Zr3AgGa3 (C2/m); r2SCAN; mean Bader basin volume (Zr) 16.6 Å³; mean Bader basin volume (Ag) 20.4 Å³; mean Bader basin volume (Ga) 20.7 Å³
trigonal KNaTeO3·3H2O (10-10) surface (P31c), a half layer of Te2O2 termination above H; r2SCAN; surface energy 0.28 J/m2
CeAu4Zn2 (I4/mmm); PBEsol; volume 18.0 Å³/atom
orthorhombic Nb3C2 (Fddd); r2SCAN; interband ε2 (0.5 eV) 76; interband ε2 (0.75 eV) 38; interband ε2 (1 eV) 28; interband ε2 (1.25 eV) 27; interband ε2 (1.5 eV) 26; interband ε2 (2 eV) 22
Ti3ZnAl3Si2 (P-62m), on the lattice of Sc3ZnAl3Si2; TPSS; magnetic moment 0.09 μB/atom
monoclinic Sr2Sb2O2Te3 (C2/m), hole transport; r²SCAN + SOC (remark: The undoped crystal's own electrons and holes change the coefficient by 10 μV/K or more up to 10¹⁹ per cm³ at 600 K and up to 10¹⁹ at 900 K, and the second set's often at heavier doping and lower temperature too. Those values hang on the gap, and on giving electrons and holes the same relaxation time. r2SCAN usually makes a gap too narrow. HSE06 gives these bands a gap of 0.53 eV); Seebeck coefficient at 900 K (doping 1e+20 per cm³) 182 μV/K
tetragonal Ba2CuN2 (I4/mmm); r2SCAN; absorption of a small sphere in water (400 to 700 nm) 9.6 μm²/μm³; absorption of a small sphere in water (700 to 1350 nm) 14 μm²/μm³
orthorhombic Be2SnZn2Te5 (Imm2); PBEsol; volume 27.3 Å³/atom
tetragonal SrPd2P2 (P4/mmm); r2SCAN; mean Bader charge (Sr) 1.42 e; mean Bader charge (Pd) -0.20 e; mean Bader charge (P) -0.51 e
wurtzite GaP (P63mc), at 2 GPa; GW (G0W0@PBE); calculated smallest direct gap 2.099 eV [expt.: GaP (P63mc): band gap 2.19 eV (nanostructure, film, 10 K, photoluminescence excitation)]
orthorhombic V12RhGa3 (Pmmm); r2SCAN; calculated band gap 0.00 eV
zinc-blende ZnS, Ge substitutional on S (GeS); HSE06; zero phonon line (hole capture at charge -1) 1.99 eV; relaxation energy (hole capture at charge -1) 0.48 eV; mean phonon energy (hole capture at charge -1) 24 meV; lower bound on the Huang Rhys factor (hole capture at charge -1) 20.0; classical barrier to nonradiative capture (hole capture at charge -1) 1.17 eV; emission peak if radiative (hole capture at charge -1) 1.51 eV
L21 Ni2TiSn; r2SCAN; reflectance (450 nm) 52 %; reflectance (550 nm) 44 %; reflectance (633 nm) 45 %; reflectance (650 nm) 45 %
HfPd3Zn2 (P4/mmm), on the lattice of NbPd3Zn2; r2SCAN; density of states within about 0.2 eV of the Fermi level 0.371 states/eV per atom; Drude plasma energy (mean over directions) 5.665 eV; Drude plasma energy (in the basal plane) 5.540 eV; Drude plasma energy (along c) 5.906 eV; resistivity times mean free path, ρλ (mean over directions) 11.53 10⁻¹⁶ Ω m²; resistivity times mean free path, ρλ (in the basal plane) 11.35 10⁻¹⁶ Ω m²
NdHg (100)/ScAlN2 (010) [wurtzite (10-10)] stack; r²SCAN+rVV10 (remark: this method failed a lab check: work of separation); work of separation 2.19 J/m²
rhombohedral CeGa3(BO3)4 (R32); HSE06; calculated least direct gap 4.61 eV